DFT results

Gd2Mo3O12 (Pba2) by r2SCAN → maximum sphere-projected spin moment 6.86 Bohr magnetons, splitting between spin-up and spin-down bands averaged over the top 1 eV of filled states 0.003 eV, average spin splitting in the lowest 1 eV of unoccupied states 0.003 eV, energy of the most stable non-altermagnetic spin configuration with respect to the most stable altermagnetic one 0.0 meV per magnetic atom
CaRuZn₃ (Cmcm) by r2SCAN → plasma energy 3.81 eV, root-mean-square Fermi velocity 4.83 ×10⁵ m/s, resistivity–mean free path product (ρλ) 17.5 ×10⁻¹⁶ Ω m², lowest Drude plasma frequency 3.65 eV, ωp,max 3.92 eV, electrical resistivity times electron mean free path (ρ·λ) for transport along the best axis 16.2 ×10⁻¹⁶ Ω m²
AgAlSe₂ (P4₂/m) by r²SCAN+rVV10 → E above hull 97 meV atom⁻¹, cohesive energy Ec 3.69 eV per atom, ρ 4.31 g cm⁻³ [measured: AgAlSe2 (chalcopyrite, I-42d): density = 5.07 g/cm³ (X-ray)]
Li2LaAlO4 (I-42m) by r2SCAN → ab-plane effective electron mass 1.4 mₑ, electron effective mass me* along the c direction 1.1 mₑ
C22H27CoO6Ti (P1) by r²SCAN+rVV10 → bulk/shear modulus ratio 2.28, longitudinal sound velocity 3.44 km s⁻¹, sound velocity vT (shear mode) 1.81 km s⁻¹, Debye-averaged speed of sound 2.02 km s⁻¹, θD 285 K, κ_min 0.88 W/m·K
β-Ga₂Se₃, Se-on-Ga antisite defect, site 4a at 0.03 0.25 0.5 by DD-RSH-CAM (remark: further charges may be stable) → transition level ε(+/3+) measured from the VBM 0.58 eV, transition level ε(+/3+) measured down from the CBM 1.94 eV, transition level ε(0/+) measured from the VBM 0.60 eV, transition level ε(0/+) measured down from the CBM 1.92 eV, transition level ε(-/0) measured from the VBM 0.81 eV, transition level ε(-/0) measured down from the CBM 1.71 eV
NaAgZn₂F₆ (C2/c) by r2SCAN → E above hull 61 meV atom⁻¹, cohesive energy Ec 3.55 eV per atom, ρ 4.74 g cm⁻³
SrBi2Sb (P4/mmm) by r²SCAN+rVV10 → Sb 5p PDOS per atom integrated over occupied states 3.6, occupied Sb 5p band center relative to the Fermi level -2.46 eV
CoRuAg (I4mm) by r2SCAN → net magnetization 0.78 μB/atom
VCrAlC (R3m) by r2SCAN → ρλ figure of merit along the worst transport axis 35.5 ×10⁻¹⁶ Ω m²
LTO La₂NiO₄, at 10 GPa by N12 → DOS within ~0.4 eV of EF 0.239 states/eV per atom, spin polarization near EF -42.21 %, largest atomic spin magnetic moment 0.375 Bohr magnetons [measured: La2NiO4 (Cmce) at ambient pressure: ordered moment = 1.7 μB (for Ni, roughly, by neutron diffraction)]
NiCo(TeO₃)₂ (C2) by r²SCAN+U → Curie temperature TC 40 K, molecular-field ordering temperature 70 K, Weiss temperature θW -85 K, total magnon bandwidth W_mag 21 meV, spin-wave stiffness 123 meV Å², Aex 0.34 pJ/m
ZnSnP₂ (100)/CdSnP₂ (100) interface, lattice match 2 by r²SCAN+rVV10 with HSE06 band edges (remark: not checked against measurements) → valence band discontinuity ΔEv (positive if higher in ZnSnP₂) 0.06 eV, conduction band discontinuity ΔEc (positive if higher in ZnSnP₂) 0.58 eV
3R-MoSeS (R3m) by r2SCAN → dimensionless Fröhlich hole–LO-phonon coupling strength 0.027, dimensionless Fröhlich coupling strength for conduction electrons 0.024
Cr₉Si₂O₁₅(CH₃)₂(BO₃) (P3) by r²SCAN+U+rVV10 → E_f -1.97 eV per atom
Tl2PbNp3O12 (C2/m) by r²SCAN+U → total spin moment M_spin with spin–orbit coupling (SOC) 0.94 μB per formula unit
PdTeS (P3m1) by r²SCAN+rVV10 → avg. Bader vol. (Pd) 16.5 Å3, avg. Bader vol. (Te) 24.4 Å3, avg. Bader vol. (S) 20.3 Å3
Zn₂SSe (P3m1) by AM05 → calculated band gap 1.65 eV
non-crystalline GeSiSe (atomic ratio Ge:Si:Se = 29:18:53) by r²SCAN+rVV10 (remark: a learned potential made the glass; this method failed its lab check; its conductivities tend to be low) → harmonic (Allen-Feldman) thermal conductivity at 100 K 0.149 W/m·K, harmonic (Allen-Feldman) thermal conductivity at 150 K 0.161 W/m·K, harmonic (Allen-Feldman) thermal conductivity at 200 K 0.166 W/m·K, harmonic (Allen-Feldman) thermal conductivity at 250 K 0.169 W/m·K, harmonic (Allen-Feldman) thermal conductivity at 400 K 0.173 W/m·K, harmonic (Allen-Feldman) thermal conductivity at 500 K 0.174 W/m·K
Pd₂TeO₆ (P4₂/mnm) by HSE06 → calculated band gap 0.00 eV
V₂FeB₂ (P4/mbm), u: 6.6, double counting: fixed, bands: r2scan, kelvin: 600 by r²SCAN+DMFT at 600 K with U = 6.6 eV and a fixed double counting → magnetic-ion PDOS normalized to the total DOS at the poorer DMFT gap edge (0 when the gap is absent or determined by a wide band) 0.00 %
YAgSeS (Cmm2), at 300 K by r2SCAN → κ_lat (a axis) 1.7 W/m·K, lattice thermal conductivity along [010] 1.6 W/m·K, lattice thermal conductivity along the c axis 1.6 W/m·K
PbAl₂HfO₆ (Amm2) by vdW-DF-cx → calculated smallest valence-to-conduction band gap at the same k-point 3.438 eV
TaMn₂Al₅ (I4/mmm) by r2SCAN → maximum local moment m_max 2.76 Bohr magnetons, Js 0.51 T, magnitude of the spin polarization at the Fermi level 19 %, magnetic energy difference ΔE = E_other − EFM (lowest-energy other order) 21 meV per magnetic atom
Ta2Zr4C3 (P3m1) by LDA → DOS within ~0.2 eV of EF 0.979 states/eV per atom
Mg2HgZn2Se5 (I-4m2), holes by HSE06 with spin–orbit coupling → Seebeck coefficient at 600 K and a carrier concentration of 1e+18 cm⁻³ 633 μV K⁻¹, Seebeck coefficient at 600 K and a carrier concentration of 1e+19 cm⁻³ 436 μV K⁻¹, Seebeck coefficient at 600 K and a carrier concentration of 1e+20 cm⁻³ 248 μV K⁻¹, Seebeck coefficient at 600 K and a carrier concentration of 1e+21 cm⁻³ 86 μV K⁻¹
defect chalcopyrite ZnGa2Te4 (I-4) by HSE06 → calculated Eg (direct) 1.93 eV, calculated band-gap energy (incl. SOC) 1.58 eV, ρ 5.48 g cm⁻³, energy relative to competing phases -16 meV atom⁻¹ [measured: band gap = 1.35 eV (defect chalcopyrite, 298 K, structure assignment uncertain), band gap = 1.35 eV (defect chalcopyrite, 298 K), density = 5.67 g/cm³ (defect chalcopyrite, structure uncertain)]
Sc₂NiRh (Fm3̄m) by r2SCAN → Sc 3d PDOS per atom integrated over occupied states 1.9, occupied Sc 3d band center relative to the Fermi level -2.47 eV, Ni 3d PDOS per atom integrated over occupied states 8.9, occupied Ni 3d band center relative to the Fermi level -2.01 eV, Rh 4d PDOS per atom integrated over occupied states 8.4, occupied Rh 4d band center relative to the Fermi level -3.01 eV
Ba₃Au₂ (R3̄c) by r2SCAN → Re εr at 633 nm wavelength -8.1, imaginary part of the dielectric function at 633 nm 6.8
HfFePt₂ (P4/mmm) by r2SCAN → quadrupole asymmetry parameter for hafnium 0.00, Vzz(Fe) 6.16 ×10²¹ V/m², quadrupole asymmetry parameter for iron 0.00
tetragonal SrHfO3 (I4/mcm), self-trapped electron by r2SCAN (remark: The perfect crystal gains by a distortion that a defect or a carrier set off in another calculation, so it is probably unstable at 0 K, and these numbers are for the undistorted form; no self-trapped carrier was found) → self-trapping energy 0.00 eV
Co₄Sb₃As (Pmm2) by r2SCAN → Vzz(As) 5.29 ×10²¹ V/m², quadrupole asymmetry parameter for arsenic 0.09, magnitude of the As quadrupole coupling constant 39.8 MHz, highest nuclear quadrupole resonance frequency of arsenic 19.9 MHz